Simulation summary

* ZrSi3 (Pmma): r2SCAN formation energy from the elements -0.5 eV atom⁻¹
* Pd3Gd (Pm-3m): r2SCAN formation energy from the elements -0.9 eV atom⁻¹ [experimental value: formation enthalpy -0.826 eV/atom (powder, direct synthesis calorimetry)]
* MoTi4N4 (I4/m): r2SCAN formation energy from the elements -1.6 eV atom⁻¹
* HgZn3S3Te (R3m): PET-MAD-S 1.6 (machine-learned potential) formation energy from the elements -0.7 eV atom⁻¹